Calculated properties

IrMnSnTi (space group F-43m) was studied in r2SCAN+rVV10, where its hole mass (harmonic mean over directions) equals 0.359 m_e.

NaSbSeTe (space group R3m) was studied in r2SCAN+rVV10, where its energy above hull equals 15 meV/atom, its cohesive energy equals 2.91 eV/atom, its density equals 5.18 g/cm³ and its formation energy with spin-orbit coupling equals -0.618 eV/atom.

Within r2SCAN, Ti2NbPt (space group Ama2) is found to have a plasma frequency of 2.98 eV, a rms Fermi velocity of 3.07 ×10⁵ m/s, a resistivity times mean free path of 18.2 ×10⁻¹⁶ Ω m², a lowest plasma frequency of 2.86 eV, a highest plasma frequency of 3.20 eV and a resistivity times mean free path along best axis of 17.3 ×10⁻¹⁶ Ω m².

Within AM05, manganese tetraboride (space group P21/c) is found to have an isotropic shear modulus of 252 GPa, an isotropic Young's modulus of 588 GPa, an isotropic Poisson's ratio of 0.166, an elastic constant C11 of 556 GPa, an elastic constant C12 of 96.0 GPa and an elastic constant C13 of 115 GPa.

Al2In2STe3 (space group P3m1) (+2% biaxial (0001) strain at constant perpendicular cell length) was studied in HSE06+D3, where its mean distance to the nearest neighbour equals 2.663 Å, its shortest distance from S to its first shell of neighbours equals 2.598 Å and its longest distance from S to its first shell of neighbours equals 2.598 Å.

osmium diselenide (space group Pa-3) was studied in r2SCAN, where its colour CIELAB (L*) equals 74, its colour CIELAB (a*) equals -3, its colour CIELAB (b*) equals 1 and its colour CIELAB (C*) equals 3.

Within r2SCAN+rVV10, As4In2MgSn (space group I-42m) is found to have a shear modulus of 26.4 GPa, a Young's modulus of 68.7 GPa, a Poisson ratio of 0.30, a density of 5.03 g/cm³, a hydrostatic bulk modulus of 57.5 GPa and a universal anisotropy index of 0.74.

R-3m YOF(0001) on I-42d CuAlS2(101) was studied in r2SCAN+rVV10, where its work of separation equals 0.48 J/m², its shortest distance across equals 1.70 Å and its interface dipole equals -1.53 eV.

Cu3Au-type CrPt3 (+2.25% (110) biaxial strain) was studied in PET-OMat-S (machine-learned potential), where its volume equals 15.4 Å³/atom. When unstrained CrPt3 (Pm-3m) is measured, the volume is 14.52 Å³/atom (diffraction).

bertrandite Be4H2O9Si2 was studied in revPBE+D3, where its bulk modulus equals 70 GPa. When Be4H2O9Si2 (Cmc21) is measured, the bulk modulus is 70 GPa (bertrandite, single crystal, isothermal, static compression).

Within r2SCAN+rVV10, In2SiTe (space group I-42d) (at 600 K) is found to have a frequency below which heat is carried in 100 nm grains (50%) of 40 cm-1 and a frequency below which heat is carried in 100 nm grains (90%) of 98 cm-1.

Within SevenNet-l3i5 (machine-learned potential), B3 beryllium selenide (-1.2% (111) biaxial strain) (remark: without LO-TO splitting) is found to have a highest zone-center phonon of 488 cm-1. Measurements on BeSe (F-43m) find a highest zone-centre phonon of 501 cm⁻¹ (film, Raman scattering).

Within HSE06, Br2Cl4CuRb2 (space group I4/mmm) is found to have a sizes of the largest moments within atomic spheres (Cu) of 0.59 μB.

Within r2SCAN+U, Lu2NiMnO6 (space group P21/c) (at 300 K) is found to have a frequency below which heat is carried (50%) of 56 cm-1 and a frequency below which heat is carried (90%) of 207 cm-1.

Within r2SCAN, AgCuGeHgS4 (space group I-4) is found to have a mean on site force constant (Ag) of 49 N/m, a mean on site force constant (Cu) of 63 N/m, a mean on site force constant (Hg) of 58 N/m, a mean on site force constant (Ge) of 223 N/m and a mean on site force constant (S) of 136 N/m.

Al5S8 (space group F-43m) was studied in HSE06, where its density of states within about 0.4 eV of the Fermi level equals 0.371 states/eV per atom.

C12H12ClNO3 (space group P-1) was studied in r2SCAN+rVV10, where its energy above hull equals 240 meV/atom, its cohesive energy equals 4.92 eV/atom and its density equals 1.52 g/cm³.

Li on Zn's site in ZnInGaO4 (space group Cmcm) was studied in r2SCAN with HSE06 band edges (remark: further charges may be stable), where its transition level above valence band (0/-1) equals 1.19 eV and its transition level below conduction band (0/-1) equals 1.55 eV.

Within PBEsol, KBaAs (space group F-43m) is found to have a Poisson's ratio (Hill average) of 0.295, a longitudinal speed of sound in a polycrystal of 3.287 km/s, a transverse speed of sound in a polycrystal of 1.771 km/s and an elastic Debye temperature of 174.8 K.

La_Ca in calcium cyanamide (space group R-3m) (defect formation energy minimized over growth conditions) was studied in r2SCAN with HSE06 band edges (remark: further charges may be stable), where its formation energy with Fermi level at valence band top (charge +1) equals -2.36 eV, its formation energy with Fermi level at valence band top (charge 0) equals 1.54 eV, its formation energy with Fermi level at valence band top (charge -1) equals 5.36 eV, its formation energy with Fermi level at valence band top (charge -2) equals 10.47 eV and its formation energy with Fermi level at valence band top (charge -3) equals 15.13 eV.

Within r2SCAN with HSE06 band edges, Li on Mg's site in α-Mg2V2O7 (space group P21/c) (site 4e at 0.31 0.11 0.18) is found to have a unpaired electrons (charge +1) of 0.00, a unpaired electrons (charge 0) of 1 and a unpaired electrons (charge -1) of 0.00.

Se_Br in Br3Cu3P4S3 (space group Pnma) (Wyckoff position 8d at (0.2, 0.05, 0.84)) was studied in r2SCAN with HSE06 band edges (remark: further charges may be stable), where its emission width at 300 K (electron capture at charge 0) equals 0.26 eV.

MnSO4·4H2O (space group P21/c) was studied in r2SCAN+U+rVV10, where its volume equals 8.8 Å³/atom. As measured, MnSO4·4H2O (P21/c) has a volume of 9.23 Å³/atom (293 K, diffraction).

Within r2SCAN, Mg7Zr (space group P-6m2) is found to have an electrons per atom (filled shells, Zr 4d) of 3.9 and a band centre from the Fermi level (filled shells, Zr 4d) of -1.14 eV.